Calculated properties

| formula | space group | system | method | remark | result | experiment |
|---|---|---|---|---|---|---|
| CrNdTeO6 | P-31c, No. 163 | - | r2SCAN+U | 4f levels left out | E_hull 0.0 meV per atom; mass density 5.94 g/cm³; net magnetic moment excluding 4f moments 0.00 μB per formula unit; SOC-corrected formation energy -2.364 eV/atom | - |
| C24H12Cl4FeO10S8 | C2/m | - | r2SCAN+rVV10 | - | calculated band gap 0.00 eV | - |
| InKRb2F6 | Fm-3m, No. 225 | hole carriers | r2SCAN with spin–orbit coupling | - | S (900 K, doping 1e+18 cm⁻³) 871 uV/K; S (900 K, doping 1e+19 cm⁻³) 673 uV/K; S (900 K, doping 1e+20 cm⁻³) 474 uV/K; S (900 K, doping 1e+21 cm⁻³) 275 uV/K | - |
| Rh (110)–ML GaTe interface | - | - | r2SCAN+rVV10 with HSE06 band edges | the sheet didn't stay whole; this method failed a lab check: a barrier's change between two contacts, against spectra | n-type Schottky barrier 0.851 eV; p-type Schottky barrier 1.272 eV | - |
| Sr2SH2 | P-3m1, No. 164 | - | DFT (PBEsol) | - | lowest zone-centre optic mode frequency (negative when imaginary) 101.1 1/cm; relative permittivity εr (electronic contribution, averaged over directions) 4.269; mean long-wavelength refractive index 2.066; linear birefringence (e-ray index minus o-ray index) 0.008 | - |
| HgCs2Se2 | Pbam, No. 55 | - | r2SCAN0 | - | calculated minimum direct energy gap 3.75 eV | optical gap 3.0 eV (at an unstated temperature, by diffuse reflectance, on a powder) |
| AgIrMg2 | Fm-3m, No. 225 | - | DFT (r2SCAN) | - | N(EF) 0.33 per eV per atom | - |
| C6H8O6U | P-1, No. 2 | - | hybrid DFT (HSE06) | - | calculated band gap 4.67 eV | - |
| KTaO3 | Pm-3m | +1.5% shear strain between [110] and [001] | hybrid DFT (HSE06) | - | average distance from each atom to its closest neighbor 2.156 Å; minimum first-shell coordination distance d_min of Ta 1.994 Å; distance from tantalum to the furthest atom in its first coordination sphere 1.994 Å | - |
| zinc-blende GaAs | F-43m | Si on As's site next to interstitial Li | hybrid DFT (HSE06) | - | spin magnetic moment in the 0 charge state 0 μ_B | - |
| Zn3RuBa | Imma, No. 74 | - | DFT (r2SCAN) | - | N_5d(EF) of Ba in states/(eV·Ba atom) 0.48; N_4d(EF) of Ru in states/(eV·Ru atom) 0.40; N_3d(EF) of Zn in states/(eV·Zn atom) 0.010 | - |
| ZrK2F4Br2 | I4/mmm, No. 139 | - | DFT (PBEsol) | - | volume per atom 24.2 Å³/atom | - |
| Cr5Fe3 | Cmmm | - | DFT (r2SCAN) | - | N(EF) 0.39 per eV per atom | - |
| In2TiO5 (indium titanate) | Pnma, No. 62 | - | r2SCANh | without LO-TO splitting | maximum zone-center phonon frequency (no LO-TO splitting) 829 1/cm | - |
| CdMgSi2P4 | I-4, No. 82 | lithium dopant on a magnesium site (Li_Mg), at the allowed chemical potentials that minimize its formation energy | r2SCAN with HSE06 band edges | further charges may be stable | defect formation energy at the valence band maximum (q = +2) 1.93 eV; defect formation energy at the valence band maximum (q = +1) 1.60 eV; defect formation energy at the valence band maximum (q = 0) 1.33 eV; defect formation energy at the valence band maximum (q = -1) 1.54 eV | - |
| BaTa2O6 (barium metatantalate) | P-31m, No. 162 | - | TASK | doubtful | CBM effective mass 6.09 m0 | - |
| InP (indium phosphide) | - | selenium dopant on a phosphorus site paired with a phosphorus-site vacancy (Se_P–V_P) | hybrid DFT (HSE06) | at or just beyond a band edge in HSE06 | (+2/+4) thermodynamic transition level above the valence band edge -0.07 eV; (+2/+4) thermodynamic transition level below the conduction band edge 1.42 eV | - |
| CuCaAs | P63/mmc, No. 194 | terbium dopant on a calcium site (Tb_Ca) | r2SCAN with HSE06 band edges | 4f levels left out | (0/+1) thermodynamic transition level above the valence band edge 0.40 eV; (0/+1) thermodynamic transition level below the conduction band edge 0.12 eV | - |
| AlGaCa2O5 | Cmc21, No. 36 | - | DFT (r2SCAN) | - | abs(CQ) for Al 8.77 MHz; highest nuclear quadrupole resonance frequency of aluminum 2.55 MHz | - |
| Hf3Mg2O8 | P4332, No. 212 | - | evGW0 | - | calculated band gap 7.68 eV | - |
| I-42d AgInS2 (110)/I-42d AgAlSe2 (110), fit 3 | - | - | r2SCAN+rVV10 with HSE06 band edges | this method missed its lab check | valence band offset Ev(AgInS2) − Ev(AgAlSe2) -0.15 eV; conduction band offset Ec(AgInS2) − Ec(AgAlSe2) -1.01 eV | - |
| Sn3Pd5Sr2 | Ibam, No. 72 | - | DFT (r2SCAN) | - | principal EFG component Vzz at the Sr site -0.41 ×10²¹ V/m²; ηQ(Sr) 1; abs(CQ) for Sr 3.04 MHz; highest nuclear quadrupole resonance frequency of strontium 0.462 MHz | - |
| Ta3SiN | Cmcm, No. 63 | - | DFT (r2SCAN) | - | N_5d(EF) of Ta in states/(eV·Ta atom) 0.45; N_3p(EF) of Si in states/(eV·Si atom) 0.086; N_2p(EF) of N in states/(eV·N atom) 0.11 | - |
| InZr2N | R3m, No. 160 | - | PET-OMAD-S (machine-learned potential) | - | ΔHf -1.23 eV/atom | - |
| Zn2Au3Ag2 | C2/m, No. 12 | - | DFT (r2SCAN) | - | ΔHf -0.12 eV/atom | - |
| Ba3Sb2S7 | C2/c, No. 15 | - | r2SCAN+rVV10 shifted to the HSE06 gap | - | lowest photon energy with direct absorption coefficient α_dir ≥ 1 μm⁻¹ 2.84 eV; calculated absorption edge offset above Eg 0.07 eV; lowest photon energy with direct absorption coefficient α_dir ≥ 10 μm⁻¹ 3.53 eV; direct contribution to the absorption coefficient at 589 nm 0.00 per μm; ideal solar conversion efficiency of a 0.5 micron thick PV cell without phonon-assisted absorption 6.3 % | - |
| AcAgRb2Br6 | P21/c, No. 14 | - | r2SCAN+rVV10 | - | ⟨V_Bader⟩(Rb) 29.0 Å³; ⟨V_Bader⟩(Ag) 20.3 Å³; ⟨V_Bader⟩(Ac) 25.2 Å³; ⟨V_Bader⟩(Br) 41.7 Å³ | - |
| PaLi3S4 | P2/c, No. 13 | hafnium dopant on a protactinium site (Hf_Pa) | r2SCAN, against HSE06's band edges | - | EC − ED 1.83 eV; energy of the defect's acceptor level (E_VBM = 0) 0.94 eV; peak emission energy Eem of the defect 1.28 eV; classical capture barrier 0.47 eV | - |
| Li2SnP2 | P-3m1 | - | hybrid DFT (HSE06) | - | calculated direct band gap 1.238 eV | - |
| PdRhSr4 | C2/c, No. 15 | - | DFT (r2SCAN) | metallic, and in good metals electrons carry most of the heat | bulk/shear modulus ratio 2.43; longitudinal wave speed cL 3.03 km s⁻¹; shear wave velocity 1.56 km s⁻¹; average elastic wave velocity vm 1.75 km s⁻¹; characteristic Debye temperature Θ 162 K; theoretical minimum κL 0.33 W/m-K | - |
| PaHSeI | R3m | - | r2SCAN+rVV10 | - | EF-referenced center of mass of the occupied Se 4p partial DOS -3.19 eV; 5p-projected electron count per I site in the occupied bands 5.0; EF-referenced center of mass of the occupied I 5p partial DOS -4.22 eV | - |
| monolayer GaTe on VTe2 | - | - | r2SCAN+rVV10 | - | ideal work of separation (unrelaxed) 0.230 J/m2; interlayer distance 3.84 Å; contact work function 4.82 eV; vacuum level shift on adding the 2D layer -0.102 eV | - |